Neon has no positive atomic electron affinity: its atomic anion is unbound.

The atomic electron affinity of the sulfur atom is 200 kJ/mol.

The atomic electron affinity of argon is not positive, as its atom forms no stable anion.

The atomic electron affinity of lithium is 60 kJ/mol.

The atomic electron affinity of lanthanum is 54 kJ/mol.

The atomic electron affinity of niobium is 89 kJ/mol.

The measured atomic electron affinity of nickel is 112 kJ/mol.

Magnesium has no positive atomic electron affinity: its atomic anion is unbound.

Tables give the atomic electron affinity of sodium as 53 kJ/mol.

The atomic electron affinity of the europium atom is 11 kJ/mol.